{"formula": "Hf2Zr3Si4", "sg": "P21/c", "xc": "r²SCAN", "mean Bader basin volume (Hf) [Å³]": 16.2, "mean Bader basin volume (Zr) [Å³]": 14.5, "mean Bader basin volume (Si) [Å³]": 22.0}
{"formula": "monoclinic PdP₂O₇", "sg": "P2₁/c", "case": "at a temperature of 600 K", "xc": "r²SCAN", "lattice thermal conductivity within one 100 nm grain (a) [W/(m K)]": 2.4, "lattice thermal conductivity within one 100 nm grain (b) [W/(m K)]": 2.3, "lattice thermal conductivity within one 100 nm grain (c) [W/(m K)]": 3.1}
{"formula": "tetragonal Sc₂Ir₅GeB₂", "sg": "P4/mbm", "xc": "r²SCAN", "interband ε2 (3 eV)": 17, "interband ε2 (5 eV)": 13}
{"formula": "pyrite-type NiS2", "sg": "Pa-3", "xc": "r²SCAN", "shear modulus [GPa]": 70.0, "Young's modulus [GPa]": 168, "Poisson ratio": 0.20, "density [g/cm³]": 4.42, "hydrostatic bulk modulus [GPa]": 93.8, "universal anisotropy index": 0.00, "measured": "density = 4.437 g/cm³ (pyrite type, X-ray density), bulk modulus = 109 GPa (vaesite, isothermal, linear P-V fit to 4 GPa, static compression)"}
{"formula": "tetragonal ordered PbZr₀.₂₅Ti₀.₇₅O₃", "sg": "I4mm", "case": "(3 1 0) surface plane, terminated by half a plane of O, with Pb beneath, from the bulk band edges", "xc": "HSE06", "surface electron affinity [eV]": 2.54}
{"formula": "orthorhombic LaPt₂In", "sg": "Amm2", "xc": "r²SCAN", "mean Bader charge (La) [e]": 1.60, "mean Bader charge (Pt) [e]": -1.10, "mean Bader charge (In) [e]": 0.60}
{"formula": "hexagonal Y₃Ir₂In₃", "sg": "P-62m", "xc": "r²SCAN", "bulk modulus [GPa]": 92}
{"formula": "tetragonal YZrIn₆", "sg": "P4/mmm", "xc": "r²SCAN", "field gradient Vzz (Y) [×10²¹ V/m²]": 1.66, "field gradient's asymmetry (Y)": 0.00, "field gradient Vzz (Zr) [×10²¹ V/m²]": -2.30, "field gradient's asymmetry (Zr)": 0.00, "quadrupole coupling size (Zr) [MHz]": 9.79, "highest NQR line (Zr) [MHz]": 2.94}
{"formula": "low-temperature 4H-SrMnO₃", "xc": "r²SCAN+U", "largest atomic moment [μB]": 2.51, "magnetisation [T]": 0.00, "lead of parallel spins over the best other order [meV per magnetic atom]": -59, "measured": "ordered moment = 2.27 μB (4-layer polytype, for Mn, neutron powder diffraction)"}
{"formula": "trigonal RbCaBiBr₆", "sg": "P312", "xc": "r²SCAN+rVV10", "mean electron effective mass [m_e]": 1.10}
{"formula": "hexagonal RbPbIO₆", "sg": "P6₃22", "xc": "r²SCAN", "largest longitudinal e [C/m²]": 0.00, "largest longitudinal d [pC/N]": 0.0, "largest shear d [pC/N]": 0.2, "size of hydrostatic d [pC/N]": 0.0, "largest longitudinal g [mV m/N]": 0.0, "largest thickness coupling k2 [%]": 0.0}
{"formula": "triclinic CH₃F₂NOS", "sg": "P-1", "case": "pressure: 0.5 GPa", "xc": "LDA", "calculated band gap [eV]": 5.21}
{"formula": "CaAgAs(10-10) on a GaSb(111)A substrate", "xc": "r²SCAN+rVV10", "work of separation [J/m²]": 1.29, "shortest distance across [Å]": 2.44, "interface dipole [eV]": -0.642}
{"formula": "hexagonal IrB", "sg": "P-6m2", "xc": "r²SCAN", "field gradient Vzz (B) [×10²¹ V/m²]": 0.28, "field gradient's asymmetry (B)": 0.00, "quadrupole coupling size (B) [MHz]": 0.278, "highest NQR line (B) [MHz]": 0.139}
{"formula": "rhombohedral CsTa₄S₈", "sg": "R-3m", "xc": "r²SCAN+rVV10", "formation energy [eV/atom]": -1.26}
{"formula": "InBr3", "case": "sheet", "xc": "LDA", "remark": "doubtful", "mean electron effective mass [m_e]": 1.47}
{"formula": "monoclinic C₉H₁₀BF₃N₃P", "sg": "P2₁", "xc": "r²SCAN+rVV10", "field gradient Vzz (B) [×10²¹ V/m²]": -0.71, "field gradient's asymmetry (B)": 0.07, "quadrupole coupling size (B) [MHz]": 0.700, "highest NQR line (B) [MHz]": 0.350, "field gradient Vzz (P) [×10²¹ V/m²]": -13.5, "field gradient's asymmetry (P)": 0.73}
{"formula": "Ni2AuIn", "sg": "P4/mmm", "xc": "optPBE-vdW", "lowest optical phonon at the zone centre (negative if imaginary) [cm⁻¹]": 88.88}
{"formula": "cubic RbSrHgBi", "sg": "F-43m", "xc": "r²SCAN shifted to the HSE06 gap + spin-orbit coupling", "direct absorption at 589 nm [per μm]": 71, "efficiency of an ideal solar cell 0.5 μm thick by direct absorption [%]": 22.0}
{"formula": "tetragonal Rb₄W₄O₁₃", "sg": "P4/mmm", "xc": "r²SCAN", "net magnetic moment [μB/atom]": 0.00}
{"formula": "BaCaSn4", "sg": "F-43m", "xc": "r²SCAN", "states at the Fermi level per eV per atom of its element (Ba 5d)": 0.10, "states at the Fermi level per eV per atom of its element (Ca 3d)": 0.053, "states at the Fermi level per eV per atom of its element (Sn 5s)": 0.045, "states at the Fermi level per eV per atom of its element (Sn 5p)": 0.14}
{"formula": "tetragonal PdSb₂O₆", "sg": "P4₂/mnm", "xc": "r²SCAN", "shear modulus [GPa]": 81.8, "Young's modulus [GPa]": 215, "Poisson ratio": 0.32, "density [g/cm³]": 6.89, "hydrostatic bulk modulus [GPa]": 193, "universal anisotropy index": 1.9}
{"formula": "Ba8Pd3Ag", "sg": "R-3m", "xc": "r²SCAN+rVV10", "log moment slope with log volume": -1.30, "hydrostatic bulk modulus [GPa]": 12.4}
{"formula": "PtSe₂/Bi₂Se₃ bilayer", "xc": "HSE06 with r²SCAN's spin-orbit shift", "calculated lower sheet's gap [eV]": 0.915, "calculated upper sheet's gap [eV]": 1.74}